Calculated properties

Compound	Symmetry	Case	Functional	Volume [Å³ per atom]	experiment
triclinic Ag2Zn2AlGaTe6	P1	at 6 gigapascals	DFT (PBEsol)	27	-
tetragonal silver indium fluoride Ag5InF8	I-4	-	DFT (r2SCAN)	13	-
monoclinic Ni3IrZn intermetallic	P21/c	-	DFT (r2SCAN)	12	-
orthorhombic Sr3Ag intermetallic	Pnma	-	DFT (r2SCAN)	43	-
cubic elemental iron	Fm-3m	at 7.5 gigapascals	PET-OMAD-S (machine-learned potential)	10	Fe (Fm-3m) at ambient pressure: volume = 11.58 Å³/atom (diffraction)
orthorhombic manganese iron germanide MnFe2Ge3	Cmmm	-	DFT (r2SCAN)	15	-
trigonal cobalt aluminum oxide Co2Al4O9	P-3	-	DFT (r2SCAN)	8	-
triclinic C8H9FN2O3	P-1	-	HSE06+D3	9	-
monoclinic ordered GaSe0.125S0.875	Cm	-	rev-vdW-DF2	22	-
monoclinic lutetium disilicate	C2/m	-	MACE-MPA-0 (machine-learned potential)	13	volume = 12.51 Å³/atom (293 K, diffraction)
tetragonal CoPt2Pd5 intermetallic	I4/mmm	FM	DFT (PBEsol)	14	-
trigonal Ba3Bi2 intermetallic	P-3m1	-	rev-vdW-DF2	48	-
tetragonal vanadium manganese silicide V5MnSi2	P-4m2	-	DFT (PBEsol)	12	-
tetragonal platinum gallium oxide PtGaO4	I41md	-	DFT (r2SCAN)	10	-
monoclinic NaLiV2Se3S	C2/m	+3% equibiaxial strain in (001)	hybrid DFT (HSE06)	18	-
CsUO3Br	P21/m	-	r2SCAN+rVV10	23	-
tetragonal strontium rhodium silver fluoride SrRhAg2F8	I-4m2	at 2 gigapascals	PET-OMat-S (machine-learned potential)	14	-
Mg2Hg2SSe3	P3m1	-1% biaxial strain in the (10-10) plane	DFT (PBEsol)	26	-
orthorhombic holmium ferrite	Pnma	-	r2SCAN+D4	11	volume = 11.22 Å³/atom (diffraction)
monoclinic ordered Pd2In0.5Ga2.5	Cm	-	PET-OMat-S (machine-learned potential)	18	-
monoclinic barium phosphide BaP3	C2/m	+2% equibiaxial strain in (100)	DFT (PBEsol)	24	-
Sn3Ge5	P21/m	-	DFT (r2SCAN)	27	-
monoclinic Cd4Zn2S3Te3	Cm	-	DFT (r2SCAN)	28	-
Ba3Sr4Au4	Immm	-	DFT (r2SCAN)	37	-
cubic cadmium monoxide	F-43m	-	SCAN	16	CdO (Fm-3m): volume = 12.95 Å³/atom (diffraction)
BaY4Si3O13	P63	-	DFT (r2SCAN)	13	-
orthorhombic Sb4N6Se	Pnnm	-	DFT (r2SCAN)	21	-
BaMn2Sb2	I4/mmm	-	DFT (r2SCAN)	28	-
Ca4Cu3AuGa2	Cm	+1% biaxial strain in the (001) plane	PET-MAD-S 1.6 (machine-learned potential)	21	-
Ir2Ni2GeSi	P4mm	-	LAK	13	-
C8H6ClN	P-1	-	PET-OMAD-S+D3(BJ) (machine-learned potential)	11	-
Ti2Rh5Ge	Pbam	-	DFT (r2SCAN)	14	-